{"compound": "LiLaHf2N4", "space_group": "Cmcm", "method": "DFT (r2SCAN)", "electron effective mass [m_e]": 0.40}
{"compound": "W2MoCr", "space_group": "P4/mmm", "method": "DFT (r2SCAN)", "ε_2^inter(3 eV)": 24, "ε_2^inter(5 eV)": 21}
{"compound": "CoPt2Al2", "space_group": "Imm2", "system": "on the lattice of CoAg2Al2", "method": "DFT (r2SCAN)", "average nearest-neighbor distance ⟨d_NN⟩ [Å]": 2.536, "mean first-shell distance ⟨R⟩ for the Pt site [Å]": 2.886}
{"compound": "Sc4Ni3Al16", "space_group": "P4/mmm", "method": "DFT (r2SCAN)", "reflection dip wavelength λ_dip [nm]": 410, "reflectance R(λ_dip) [%]": 53}
{"compound": "KMo2O2Cl7", "space_group": "C2/c", "method": "WC", "remark": "doubtful: it includes the strain energy of another functional's geometry", "ΔE_f [eV/atom]": -1.47}
{"compound": "half-Heusler DyNiSb", "system": "on the r2SCAN structure", "method": "DD-RSH-CAM", "remark": "4f levels left out", "calculated direct band gap [eV]": 1.35}
{"compound": "Ba5InTe6", "space_group": "C2/m", "method": "r2SCAN+rVV10", "mean atoms-in-molecules (AIM) charge on Ba [e]": 1.40, "mean atoms-in-molecules (AIM) charge on In [e]": 0.74, "mean atoms-in-molecules (AIM) charge on Te [e]": -1.29}
{"compound": "Na2PtH2F8", "space_group": "C2/m", "method": "r2SCAN shifted to the HSE06 gap", "b-axis refractive index at 589 nm": 1.53, "589 nm refractive index along an indicatrix axis inclined at 40° to a": 1.53, "n at 589 nm along the indicatrix axis 16° from the crystallographic c axis": 1.55}
{"compound": "Ta2CuGa3", "space_group": "P63/mmc", "system": "(10-11) surface", "method": "DFT (r2SCAN)", "surface formation energy [J/m2]": 1.93}
{"compound": "Sc4IrPd3", "space_group": "P4/mmm", "method": "DFT (r2SCAN)", "DOS at the Fermi level (SOC included) [per eV per atom]": 0.55}
{"compound": "KMgH3", "space_group": "Pm-3m", "method": "DFT (r2SCAN)", "highest phonon frequency ω_max [cm^-1]": 1427, "highest longitudinal-optic mode frequency at the Brillouin zone centre [cm^-1]": 1307, "average phonon frequency ⟨ω⟩ [cm^-1]": 598, "first-moment Debye temperature [K]": 1147, "widest gap in the phonon density of states [cm^-1]": 142, "ZPE [meV/atom]": 111.2}
{"compound": "MgAl2O4(100) (Fd-3m)/Si(100) (Fd-3m) junction, lattice match 2", "method": "r2SCAN+rVV10 with HSE06 band edges", "valence band offset E_v(MgAl2O4) − E_v(Si) [eV]": -4.32, "conduction band offset E_c(MgAl2O4) − E_c(Si) [eV]": 1.84}
{"compound": "V3AlC2", "space_group": "P63/mmc", "method": "DFT (r2SCAN)", "DOS near E_F (about ±0.4 eV) [states/eV per atom]": 0.480}
{"compound": "TlF3", "space_group": "Pnma", "method": "DFT (r2SCAN)", "one-dimensional r.m.s. amplitude of vibration of thallium atoms at 298 K [Å]": 0.084, "one-dimensional r.m.s. amplitude of vibration of fluorine atoms at 298 K [Å]": 0.111}
{"compound": "Zr3CrAl3Ge2", "space_group": "P-62m", "method": "DFT (r2SCAN)", "d(log moment)/d(log volume)": 1.71, "bulk modulus [GPa]": 123}
{"compound": "Y2O2(CO3)", "space_group": "C2/c", "method": "hybrid DFT (HSE06)", "calculated band gap E_g [eV]": 6.16}
{"compound": "SrCa3Ti4O12", "space_group": "Pm", "method": "hybrid DFT (HSE06)", "high-frequency dielectric constant": 5.01, "optical refractive index": 2.24, "n_max − n_min": 0.013, "below-bandgap Fresnel reflectance": 0.146, "optical polarizability [Å³ per formula unit]": 31.1}
{"compound": "amorphous Ge28Se53S19", "method": "r2SCAN+rVV10", "remark": "a learned potential made the glass", "ρ [g/cm^3]": 3.77}
{"compound": "In2HfO5", "space_group": "Pnma", "method": "hybrid DFT (HSE06)", "calculated band gap E_g [eV]": 3.12}
{"compound": "RbAlTe2", "space_group": "I4/mcm", "method": "r2SCAN+rVV10", "ΔE_f [eV/atom]": -0.96}
{"compound": "Ti2Rh3", "space_group": "I4/mmm", "system": "(001) surface, 22.4 Å film", "method": "r2SCAN+rVV10", "WF [eV]": 4.33}
{"compound": "Fe3CoMn2", "space_group": "C2/m", "method": "DFT (r2SCAN)", "magnetic moment per atom [μ_B/atom]": 2.49}
{"compound": "CaNi2In2", "space_group": "C2/m", "method": "DFT (r2SCAN)", "plasma frequency ω_p [eV]": 4.21, "v_F,rms [×10⁵ m/s]": 4.88, "bulk resistivity × electron mean free path [×10⁻¹⁶ Ω m²]": 14.7, "smallest principal plasma frequency [eV]": 3.08, "largest principal value of ω_p [eV]": 4.86, "resistivity–mean free path product along the best axis [×10⁻¹⁶ Ω m²]": 11.8}
{"compound": "Hf2FeAl3", "space_group": "R-3m", "method": "DFT (r2SCAN)", "CIE 1976 lightness": 76, "a* (CIELAB colour)": 0.00, "b* (CIELAB color)": 1, "C*_ab": 1}
{"compound": "Pd2In3", "space_group": "P-3m1", "method": "DFT (r2SCAN)", "rigidity modulus [GPa]": 44, "elastic modulus (E) [GPa]": 115}
{"compound": "GdB6", "space_group": "Pm-3m", "method": "HSEsol", "V/N [A^3/atom]": 9.7, "measured": "volume = 9.93 Å³/atom (diffraction)"}
{"compound": "amorphous As44Ge22Se34", "method": "r2SCAN with HSE06's shift", "remark": "a learned potential made the glass; this method failed a lab check: Tauc gap, between like materials", "calculated Tauc-plot optical bandgap [eV]": 1.081}
{"compound": "La4N2S3", "space_group": "C2/c", "method": "r2SCAN shifted to the HSE06 gap", "n at 589 nm along the indicatrix axis 39° from the crystallographic c axis": 2.58, "b-axis refractive index at 589 nm": 2.66, "589 nm refractive index along an indicatrix axis inclined at 39° to a": 2.67}
{"compound": "HfCuAl2", "space_group": "Cmcm", "method": "DFT (r2SCAN)", "reflectivity for light of wavelength 450 nm [%]": 48, "reflectivity for light of wavelength 550 nm [%]": 46, "reflectivity for light of wavelength 633 nm [%]": 52, "reflectivity for light of wavelength 650 nm [%]": 53}
{"compound": "YAgTeS", "space_group": "R-3m", "method": "r2SCAN+rVV10", "energy above the ground-state hull [meV/atom]": 28, "cohesive energy (E_coh) [eV/atom]": 4.64, "mass density [g/cm^3]": 5.83, "spin-orbit-corrected formation energy per atom [eV/atom]": -1.359}
{"compound": "PdS2", "space_group": "Pnnm", "method": "DFT (r2SCAN)", "ε_2^inter(0.5 eV)": 76, "ε_2^inter(0.75 eV)": 29, "ε_2^inter(1 eV)": 20, "ε_2^inter(1.25 eV)": 10, "ε_2^inter(1.5 eV)": 5.5, "ε_2^inter(2 eV)": 5.5}
{"compound": "Ti3Ir4", "space_group": "I4/mmm", "method": "DFT (r2SCAN)", "mass density [g/cm^3]": 14.37, "average nearest-neighbor distance ⟨d_NN⟩ [Å]": 2.573, "cell length a [Å]": 3.063, "length of lattice vector c [Å]": 22.48, "mean first-shell distance ⟨R⟩ for the Ir site [Å]": 2.850}